Reported measurements

compound, source, cell volume [Å³]
"Fe2GeO4 (Fd-3m, Z = 8, single crystal, single-crystal structure determination)", measured, 595.4
"Zr4Pd2O (cubic eta-carbide type, Fd-3m, 112 atoms per cell, powder, 300 K, synchrotron XRD)", measured, 1935
"NaH2ClO5 (C2/c, Z = 8, diffraction)", measured, 889.8
"ZnAu2C4N4 (C2/c, Z = 8, 293 K, diffraction)", measured, 1634
"C9H9O2S (C2, 84 atoms per cell, 296 K, diffraction)", measured, 873.7
"V4Al23 (V4Al23 type, P63/mmc, Z = 2)", measured, 873.3
"LaTmS3 (Pnma, Z = 12, single crystal, 193 K, single-crystal X-ray diffraction)", measured, 1392
"MnS (zincblende, F-43m, Z = 4, 298 K, red form)", measured, 175.6
"SrEr2O4 (orthorhombic Pnam, Pnma, 28 atoms per cell, 298 K, Pnam setting, synchrotron X-ray powder diffraction)", measured, 403.8
"CZr6I12 (R-3, 57 atoms per cell, hexagonal axes)", measured, 1824
"CaCuP (P63/mmc, 6 atoms per cell, powder XRD)", measured, 111.2
"BiFeO3 (rhombohedral perovskite, R3c, hexagonal axes, 30 atoms per cell, powder, calcined at 860 C, multiphase sample, XRD Rietveld)", measured, 372.9
"GdC6O7N10H14Cl (P-1, 78 atoms per cell, 291 K, diffraction)", measured, 810.8
"PoO2 (α, cubic fluorite type, Fm-3m, 12 atoms per cell, 83 K)", measured, 178.1
"Tl2O (anti-CdI2 polytype, rhombohedral, R-3m, hexagonal axes, Z = 6)", measured, 405.1
"LaF3 (hexagonal, P-3c1, 24 atoms per cell)", measured, 328.8
"EuZn2P2 (P-3m1, Z = 1, 15 K, powder XRD)", measured, 100.6
"Ru (hexagonal, P63/mmc, 2 atoms per cell)", measured, 27.15